First-principles data

* tetragonal ZnRu3V2 [P4/mmm], Cu-for-Ru substitution (Cu(Ru)) (next to 6 Ru and 8 V), 1-in-12 replacement: r2SCAN a-axis lattice constant 2.994 Å, unit-cell parameter c 8.915 Å, mean dopant–neighbour distance over the 14 closest atoms 2.757 Å, atomic volume change ΔΩ/Ω0 -0.402 %
* rhombohedral AlCuAg2Sc4 [R-3m]: r2SCAN a-axis lattice constant 4.774 Å, unit-cell parameter c 23.29 Å, crystallographic density Dx 5.268 g/cm^3, mean NN distance 2.850 Å, minimum distance between any two atoms 2.787 Å
* monoclinic Zr2Hf2S7Te [Pm], Cl-for-S substitution (ClS) (site 3 of 7), 1-in-14 replacement: r2SCAN+D3(BJ) a-axis lattice constant 6.361 Å, unit-cell parameter b 3.675 Å, unit-cell parameter c 12.16 Å, mean dopant–neighbour distance over the 3 closest atoms 2.674 Å, atomic volume change ΔΩ/Ω0 -0.470 %
* PdPtNi2Si4 [P1]: r2SCAN a-axis lattice constant 3.451 Å, unit-cell parameter b 5.327 Å, unit-cell parameter c 5.855 Å, crystallographic density Dx 8.195 g/cm^3, mean NN distance 2.329 Å
* hexagonal NbU2 [P6/mmm]: r2SCAN a-axis lattice constant 4.821 Å, unit-cell parameter c 2.836 Å, crystallographic density Dx 16.55 g/cm^3, mean NN distance 2.801 Å
* trigonal Cu2YLiP2 [P-3m1]: r2SCAN a-axis lattice constant 3.963 Å, unit-cell parameter c 6.602 Å, crystallographic density Dx 5.268 g/cm^3, mean NN distance 2.457 Å, minimum distance between any two atoms 2.331 Å
* TlBC4N4 [C2/c]: HSE06 a-axis lattice constant 7.233 Å, unit-cell parameter c 14.84 Å
* rhombohedral Mg2Pb5Se2Te5 [R3m], +1% (0001) biaxial strain: HSE06 a-axis lattice constant 4.449 Å, unit-cell parameter c 75.47 Å, crystallographic density Dx 7.241 g/cm^3, mean NN distance 3.084 Å, shortest Se–neighbor distance in the first coordination shell 2.898 Å, maximum first-shell bond length around selenium 3.144 Å
* wolframite-type MgMoO4 [P2/c], Fe substituting for Mo, 1 in 4: r2SCAN a-axis lattice constant 4.671 Å, unit-cell parameter b 5.596 Å, unit-cell parameter c 4.882 Å, atomic volume change ΔΩ/Ω0 -2.302 %
* triclinic NbI5 [P-1]: r2SCAN a-axis lattice constant 7.259 Å, unit-cell parameter b 7.837 Å, unit-cell parameter c 10.588 Å, lattice angle α 109.21 degrees, ∠(a, c) 91.11 degrees, unit cell angle ∠(a, b) 116.08 degrees; vs experimental value: a = 7.591, b = 10.322, c = 6.977 Å (X-ray diffraction, on the paper's own axes)
* monoclinic Y6PAs5 [C2/m], Ba-for-Y substitution (BaY) (site 1 of 2), 1-in-18 replacement: r2SCAN a-axis lattice constant 7.167 Å, unit-cell parameter b 12.41 Å, unit-cell parameter c 7.157 Å, mean dopant–neighbour distance over the 6 closest atoms 3.077 Å, atomic volume change ΔΩ/Ω0 2.461 %
* Co3Pd [P63/mmc], spins ferromagnetic: r2SCAN a-axis lattice constant 5.177 Å, unit-cell parameter c 4.105 Å, crystallographic density Dx 9.873 g/cm^3, mean NN distance 2.470 Å
* monoclinic CdP4 [P2_1/c]: r2SCANh a-axis lattice constant 5.285 Å, unit-cell parameter b 5.170 Å, unit-cell parameter c 7.644 Å, ∠(a, c) 99.31 degrees; vs experimental value: a = 5.27, b = 5.19, c = 7.66 Å (X-ray diffraction, on the paper's own axes)
* hexagonal CoCsCl3 [P6_3/mmc], +0.75% (0001) biaxial strain: r2SCAN a-axis lattice constant 7.303 Å, unit-cell parameter c 5.967 Å, crystallographic density Dx 3.593 g/cm^3, mean NN distance 2.689 Å, shortest Co–neighbor distance in the first coordination shell 2.448 Å, maximum first-shell bond length around cobalt 2.448 Å; vs experimental value: unstrained CoCsCl3 (P63/mmc): a = 7.202, c = 6.032 Å (diffraction)
* LiAgGa2S4 [I-42m]: r2SCAN a-axis lattice constant 5.269 Å, unit-cell parameter c 11.86 Å, crystallographic density Dx 3.857 g/cm^3, mean NN distance 2.341 Å
* orthorhombic CuCs2Cl4 [Pnma]: r2SCANh a-axis lattice constant 9.832 Å, unit-cell parameter b 7.632 Å, unit-cell parameter c 12.358 Å; vs experimental value: a = 9.769, b = 7.607, c = 12.381 Å (diffraction, on the paper's own axes)